Simulation summary

formula & space group & system & method & remark & result & measured \\
\hline
L12 Ni3Sn & Pm-3m & - & LDA+SOC & - & theoretical energy band gap 0.00 eV & Ni3Sn (P63/mmc): band gap 0 eV (metallic, no gap) \\
monoclinic DyWN$_2$ & #12 & - & r2SCAN & 4f moments left out & net spin moment 0.00 μB per atom & - \\
L21 NbRu$_2$Al & - & - & AM05 & - & cell volume per atom 14.4 A^3/atom & volume 14.43 Å³/atom (diffraction) \\
rock-salt NbC & #225 & - & PBE & doubtful: it includes the strain energy of another functional's geometry & formation enthalpy -0.58 eV/atom & formation enthalpy -139.8 kJ/mol (NaCl type) \\
trigonal Zr$_2$AlB$_3$ & #164 & - & r2SCAN & - & crystal density 5.26 g/cm^3; E$_{compound}$ − E$_{competing}$ phases 132 meV atom⁻¹; cohesive energy E$_c$ 6.41 eV/atom; density of states at the Fermi energy 0.37 per eV per atom & - \\
monoclinic Hf(AsO$_4$)Cl & #11 & - & r2SCAN & - & crystal density 5.97 g/cm^3; cohesive energy E$_c$ 5.38 eV/atom & - \\
hexagonal Ac$_3$CuSnO$_7$ & #173 & - & r2SCAN & - & crystal density 8.28 g/cm^3; cohesive energy E$_c$ 5.87 eV/atom & - \\
cubic TiRh$_3$ & #221 & - & r2SCAN & - & resistivity ρ at 300 K 12.0 μΩ·cm & - \\
Cr2Ni3B6 & Amm2 & - & r2SCAN & - & largest atom-resolved magnetic moment 1.55 μ_B; magnetisation μ$_{0M}$ 0.00 T; abs((N_↑ − N_↓)/(N_↑ + N_↓)) at E$_F$ 0.0 % & - \\
orthorhombic Ta$_4$Nb$_4$SiCN$_4$ & #21 & - & PBE & - & DOS near E$_F$ (about ±0.4 eV) 0.425 states/eV per atom & - \\
tetragonal Tb$_2$CuO$_4$ & #139 & - & PBEsol, harmonic & - & PBEsol frequency of the lowest zone-center optical mode (imaginary given as negative) 104 cm^-1; highest zone-centre vibrational frequency in PBEsol neglecting LO–TO splitting 585 cm^-1; lowest cell-doubling zone-boundary phonon frequency from PBEsol (imaginary frequencies given as negative) -122 cm^-1; most negative phonon frequency (PBEsol, 0 if no imaginary modes) -122 cm^-1; maximum phonon frequency (PBEsol) 612 cm^-1 & - \\
monoclinic In$_2$GaAlSe$_6$ & #8 & sheet, 2-layer stack & PET-OMat-S+D3(BJ) (machine-learned potential) & - & cleavage energy 0.30 J/m2 & - \\
20-micron zincblende GaInN$_2$ film with a doping level of 2 x 10^15 cm^-3 & - & - & PBE electron-phonon scattering with PBE bands corrected to HSE06, in an energy-diffusion equation & - & electron drift velocity v$_d$ at breakdown 1.26 10⁷ cm/s & - \\
zinc-blende ZnSe & #216 & - & PBEsol & - & cell volume per atom 22.4 A^3/atom & volume 22.55 Å³/atom (diffraction) \\
rhombohedral CsAu$_2$Tl & #166 & - & r2SCAN+rVV10 & - & formation enthalpy -0.13 eV/atom & - \\
tetragonal Ir$_2$ZnAl & #123 & - & r2SCAN & - & formation enthalpy -0.66 eV/atom & - \\
orthorhombic Sb$_2$O$_3$ & #56 & - & HSE06+D3 & - & net spin moment 0.00 μB per atom & - \\
CaBiO2Br & Cmcm & - & r2SCAN & - & net spin moment 0.00 μB per atom & - \\
monoclinic Mn$_3$SiO$_5$ & #12 & - & r2SCAN+U & - & net spin moment 0.00 μB per atom & - \\
Y2MgZn2 & P4/mbm & - & r2SCAN & - & crystal density 4.75 g/cm^3; cohesive energy E$_c$ 2.92 eV/atom; density of states at the Fermi energy 0.71 per eV per atom & - \\
tetragonal MnNiZn$_2$ & #123 & (1 1 0) facet, film 5.6 angstroms in thickness & LDA & - & theoretical energy band gap 0.00 eV & - \\
tetragonal BaHfZn$_2$ & #123 & uniaxially strained by -2% along [110] & LDA & - & theoretical energy band gap 0.00 eV & - \\
rhombohedral ScGaO$_3$ & #161 & - & PBE+rVV10L & - & theoretical energy band gap 3.58 eV & - \\
cubic Cs$_2$MgSnH$_6$ & #225 & - & r2SCAN & - & average electron effective mass 0.35 m_0 & - \\
tetragonal RbAuC$_2$ & #123 & - & r2SCAN & - & crystal density 4.86 g/cm^3; E$_{compound}$ − E$_{competing}$ phases 309 meV atom⁻¹; cohesive energy E$_c$ 4.72 eV/atom & - \\
SnNbSe2 & P-6m2 & - & r2SCAN & - & square root of the Fermi-surface average of v_F² 6.52 10⁵ m/s; intermediate-to-minimum plasma frequency ratio 2.2 & - \\
rhombohedral Li$_2$BaMg$_2$Si$_2$ & #166 & - & r2SCAN & - & formation enthalpy -0.37 eV/atom & - \\
orthorhombic Ag$_3$P$_2$O$_7$ & #35 & - & r2SCAN & - & cell volume per atom 15.6 A^3/atom & - \\
monoclinic Hf$_2$Nb(SH)S$_5$ & #8 & - & r2SCAN+D4 & - & net spin moment 0.00 μB per atom & - \\
NaCl-type SrSe & - & (001)-plane biaxial strain: +3% & PBEsol & - & ΔE vs. the undeformed cell 17.08 meV atom⁻¹; average in-plane normal stress (+ tensile, − compressive) 2.882 GPa & - \\
monoclinic Tl$_3$WO$_3$F$_3$ & #7 & - & r2SCAN+rVV10 & - & net spin moment 0.00 μB per atom & - \\
zinc-blende ZnS & #216 & (001)-plane biaxial strain: +3% & Stillinger-Weber (force field) & - & cell volume per atom 20.2 A^3/atom & unstrained ZnS (F-43m): volume 19.78 Å³/atom (diffraction) \\